HSE06 with r²SCAN's spin-orbit shift run on Ca(OH)2 on HgI2 finished: calculated bandgap of the bottom layer = 2.56 eV, calculated bandgap of the top layer = 5.13 eV
r²SCAN+rVV10 run on amorphous La50Hf28Nb22 oxide (remark: a learned potential made the glass) finished: mean Born effective charge of hafnium = 4.82 e, mean Born effective charge of lanthanum = 4.26 e, mean Born effective charge of niobium = 5.52 e, mean Born effective charge of oxygen = -2.52 e
DFT-PBEsol run on NaNbS3 (space group R-3) finished: enthalpy of formation = -1.00 eV atom⁻¹
DFT-HSE06 run on TaWMoN3 (space group R3) finished: minimum optical phonon frequency ω_min at the Γ point (imaginary modes negative) = 162.9 cm-1
r²SCAN+rVV10 run on non-crystalline C51H49 (ρ = 1.536 g/cm³) (remark: a learned potential made the glass; this method failed its lab check; its conductivities tend to be low) finished: vibrational thermal conductivity at 100 K in the Allen–Feldman model = 0.318 W m-1 K-1, vibrational thermal conductivity at 150 K in the Allen–Feldman model = 0.446 W m-1 K-1, vibrational thermal conductivity at 200 K in the Allen–Feldman model = 0.545 W m-1 K-1, vibrational thermal conductivity at 250 K in the Allen–Feldman model = 0.625 W m-1 K-1, vibrational thermal conductivity at 400 K in the Allen–Feldman model = 0.788 W m-1 K-1, vibrational thermal conductivity at 500 K in the Allen–Feldman model = 0.856 W m-1 K-1
BEEF-vdW run on TiNbCoNiCu2 (space group P-3m1), 2 + 2 superlattice finished: cell volume per atom = 13.3 Å³/atom
DFT-r2SCAN run on LaCuHf2N4 (space group Cmcm), at 300 K finished: median vg of heat-carrying phonons along the direction of lowest κ = 2.2 km s⁻¹, median relaxation time of heat-carrying phonons along the lowest-κ direction = 15 ps
DFT-r2SCAN run on MgInF6 (space group Fm-3m) finished: bulk modulus B0 = 73 GPa
DFT-HSE06 run on α-KHF2 (space group I4/mcm), fluorine vacancy finished: transition level (1+/1-) above Ev = 6.92 eV, transition level (1+/1-) below Ec = 2.48 eV
r²SCAN+U+rVV10 shifted to the HSE06 gap run on Rb2HgFeBr6 (space group C2/m) finished: real part of the refractive index for E ∥ b at 589 nm = 2.09, refractive index at 61° from [001] at a wavelength of 589 nm = 2.19, refractive index at 589 nm in a direction 17° from the a axis = 2.28
r²SCAN with spin–orbit coupling run on pyrite-type ZnS2 finished: undoped conductivity σ divided by scattering time τ at 900 K = 0.00029 ×10¹⁸ per Ω m s
DFT-HSE06 run on MgTi2B6 (space group P6/mmm) finished: bulk modulus B0 = 230 GPa
r²SCAN+U run on FeInF6 (space group P-31c), at 600 K finished: phonon thermal conductivity along the a axis = 1.9 W m-1 K-1, κL along b = 1.9 W m-1 K-1, lattice part of the thermal conductivity along c = 3.3 W m-1 K-1
PET-OMat-S (machine-learned potential) run on Zr4FeNi (space group P4/mmm) finished: C44 = 29.38 GPa, Poisson's ratio νH in the Hill approximation = 0.360, aggregate compressional wave velocity VP = 4.699 km s⁻¹, S-wave velocity of the polycrystalline material = 2.200 km s⁻¹, θD from the mean sound velocity = 279.5 K; vs observed: Zr2Ni0.5Fe0.5 (alloy, I4/mcm): Debye temperature = 232 K (calorimetric, T^3 term of low-temperature heat capacity in 9 T)
r²SCAN with HSE06's shift run on non-crystalline Si0.7Y0.3O1.003N0.564 (remark: a learned potential made the glass) finished: calculated optical band gap Eg from the Tauc plot = 4.850 eV, refractive index at 633 nm = 1.856
DFT-r2SCAN run on Y4RuPd (space group C2/c) finished: (ρλ)_max (worst transport axis) = 34.4 ×10⁻¹⁶ Ω m², current spin polarization = -1 %
DFT-r2SCAN run on Na2Am(CO3)(PO4) (space group P21/m) finished: effective mass of electrons = 14.00 m_e
DFT-r2SCAN run on Pd2Si (space group P-62m), (11-21) surface, ending in 2 Si over 2 Pd finished: vacuum work function = 5.03 eV; vs observed: Pd2Si (P-62m): work function = 5.1 eV
r²SCAN+rVV10 run on CaTiO3(010)/BaO(100) interface finished: work per unit area to separate the interface into two free surfaces = 2.76 J m-2, shortest interatomic distance across the interface = 1.99 angstrom, interface dipole = 2.95 eV
DFT-r2SCAN run on V4MoMn5 (space group P4/mmm) finished: unscreened free-carrier plasma energy ħω_p = 4.21 eV, minimum unscreened ħω_p over polarizations = 3.66 eV, lowest-energy plasmon = 11.25 eV, solar absorptivity of the opaque material = 44 %, daylight transmittance of a 10 nm film = 24 %, hyperbolic spectral bandwidth Δ(ħω) = 0.00 eV
DFT-r2SCAN run on Pd2Pt3 (space group I4/mmm) finished: μ_0M_s = 0.25 T, electron spin polarisation at εF = -29 %
DFT-r2SCAN run on Sc8Co2Bi (space group C2/m) finished: principal component of the electric field gradient at the cobalt site = 4.22 ×10²¹ V/m², EFG asymmetry (Co) = 0.73, size of the Co NMR quadrupolar coupling CQ = 42.8 MHz, max. NQR freq. (Co) = 8.65 MHz, principal component of the electric field gradient at the bismuth site = 24.2 ×10²¹ V/m², EFG asymmetry (Bi) = 0.29
r²SCAN+rVV10 with HSE06 band edges run on Pm-3m Mg3NF3(100) on Fd-3m Ge(110), fit 2 finished: valence band offset ΔEv (positive if lower in the substrate) = -3.06 eV, conduction band offset ΔEc (positive if lower in the substrate) = 1.75 eV
DFT-r2SCAN run on Lu2CoGa8 (space group P4/mmm) finished: interband contribution to ε2 at 3 eV = 19, interband contribution to ε2 at 5 eV = 7.1
r²SCAN with HSE06 band edges run on kiddcreekite Cu6SnWS8, aluminum substitutional on tin, in the growth that favours it most (remark: further charges may be stable) finished: formation energy for EF in the middle of the band gap = -0.18 eV
DFT-PBEsol run on MgSc2Fe (space group P4/mmm), +1% biaxial strain in the (001) plane (remark: doubtful) finished: average electron speed at the Fermi level = 3.190 10⁵ m/s
DFT-r2SCAN run on Pb2CdS3 (100) surface (space group Imm2), 10.6 Å film finished: mean nearest-neighbour distance = 2.658 angstrom, distance between the top and bottom atomic planes of the slab = 8.273 angstrom, minimum interatomic distance = 2.466 angstrom
HLE17 run on Mg3ZnSn2O8 (space group R-3m) finished: effective mass of electrons = 0.31 m_e
r²SCAN+U run on RbCoF4 (space group P-1) finished: avg. Bader charge (Rb) = 0.93 e, avg. Bader charge (Co) = 1.96 e, avg. Bader charge (F) = -0.72 e
HSE06 with spin–orbit coupling run on Bi2OSe2 (space group Cmc21), hole transport finished: (S²σ/τ)_max at room temperature = 6.5 ×10¹⁰ W/(m K² s), (S²σ/τ)_max at T = 600 K = 19 ×10¹⁰ W/(m K² s), (S²σ/τ)_max at T = 900 K = 33 ×10¹⁰ W/(m K² s)
r²SCAN+rVV10 run on LiTlSn2Br6 (space group R3) finished: average Bader volume of Li = 4.1 Å^3, average Bader volume of Tl = 32.9 Å^3, average Bader volume of Sn = 24.0 Å^3, average Bader volume of Br = 39.6 Å^3
r²SCAN+rVV10 run on monolayer WSi2N4 in contact with As(0001) finished: work of separation without relaxation = 0.263 J m-2, interface distance d = 3.428 angstrom, work function Φ of the contact = 4.587 eV, ΔE_vac on adding the sheet = -0.222 eV